1. monoclinic TaNbAsBi [Cm, monoclinic]: DFT (PBEsol) cell volume per atom 19.7 Å^3/atom
2. MoS1.879Te0.121 [R3m], random alloy: r2SCAN+rVV10 cell volume per atom 18.6 Å^3/atom
3. trigonal Be4PoSe3 [P3m1, trigonal]: r2SCAN+rVV10 cell volume per atom 19.0 Å^3/atom
4. BiO2 [C2/c]: DFT (PBEsol) cell volume per atom 14.1 Å^3/atom; vs measured: volume 13.98 Å³/atom (diffraction)
5. hexagonal Cs2Mo3O12Te [P6_3, hexagonal]: r2SCAN meta-GGA cell volume per atom 16.3 Å^3/atom; vs measured: volume 16.10 Å³/atom (293 K, diffraction)
6. orthorhombic Al4CS2O2 [Cmc2_1, orthorhombic]: DFT-LDA cell volume per atom 16.0 Å^3/atom
7. rhombohedral GaHg2Ag [R3m, rhombohedral]: DFT-LDA cell volume per atom 19.2 Å^3/atom
8. cubic Co3Cu4YO12 [Im-3, cubic]: r2SCAN+U cell volume per atom 9.5 Å^3/atom
9. Rh2InAl [P4/mmm]: r2SCAN meta-GGA cell volume per atom 14.8 Å^3/atom
10. tetragonal Pd2Co2AsP [P4mm, tetragonal]: r2SCAN meta-GGA cell volume per atom 13.1 Å^3/atom
11. La3Bi2ThHO3 [Pmm2]: HSE06 hybrid DFT cell volume per atom 21.7 Å^3/atom
12. monoclinic Ta2Si3 [C2/m, monoclinic]: DFT (PBEsol) cell volume per atom 14.9 Å^3/atom
13. orthorhombic MnCaOSe [Pnma, orthorhombic]: r2SCAN meta-GGA cell volume per atom 19.5 Å^3/atom
14. trigonal Sn3ZrS8 [P3m1, trigonal]: rev-vdW-DF2 cell volume per atom 23.0 Å^3/atom
15. cubic Ni4Sr3Sb4 [I-43m, cubic]: r2SCAN meta-GGA cell volume per atom 22.7 Å^3/atom
16. hexagonal Ga2Ta3Hf [P-6m2, hexagonal]: r2SCAN meta-GGA cell volume per atom 17.2 Å^3/atom
17. orthorhombic AlW5Nb6 [Immm, orthorhombic]: r2SCAN meta-GGA cell volume per atom 16.9 Å^3/atom
18. Cs3SbCl7 [P4/mbm]: r2SCAN+rVV10 cell volume per atom 33.8 Å^3/atom
19. trigonal Cd2ZnSe3 [P3m1, trigonal], [0001] axis strained uniaxially by -2%: Stillinger-Weber (force field) cell volume per atom 25.6 Å^3/atom
20. tetragonal ordered LiCl0.5Br0.5 [P-4m2, tetragonal], at a pressure of 2 GPa: BLYP+D3 cell volume per atom 20.5 Å^3/atom
21. tetragonal TaRb2FrTe4 [I-42m, tetragonal]: r2SCAN+rVV10 cell volume per atom 44.2 Å^3/atom
22. Au2RuO3 [Pm]: r2SCAN meta-GGA cell volume per atom 14.4 Å^3/atom
23. cubic TlCr [Fd-3m, cubic]: HISS cell volume per atom 22.5 Å^3/atom
24. trigonal Al3PtPd [P3m1, trigonal]: r2SCAN meta-GGA cell volume per atom 15.9 Å^3/atom
25. La2RuIrIn4 [Amm2]: r2SCAN meta-GGA cell volume per atom 23.3 Å^3/atom
26. rhombohedral BiLaMg2O6 [R-3, rhombohedral]: HSE06 hybrid DFT cell volume per atom 13.6 Å^3/atom
27. tetragonal ordered In0.4Al0.6N [I-4m2, tetragonal]: r2SCAN+D4 cell volume per atom 12.2 Å^3/atom
28. tetragonal SnCuPt2 [P4/mmm, tetragonal]: r2SCAN meta-GGA cell volume per atom 15.6 Å^3/atom
29. CoNi5Ir [I4mm]: PET-OMat-S (machine-learned potential) cell volume per atom 11.5 Å^3/atom
30. LiAuSn [P63/mmc]: r2SCAN+rVV10 cell volume per atom 19.1 Å^3/atom; vs measured: volume 19.01 Å³/atom (diffraction)
31. trigonal InGeTe3 [P-31m, trigonal]: r2SCAN+D3(BJ) cell volume per atom 31.9 Å^3/atom
32. Rb2Cu3CrF12 [C2/m]: r2SCAN+U cell volume per atom 15.2 Å^3/atom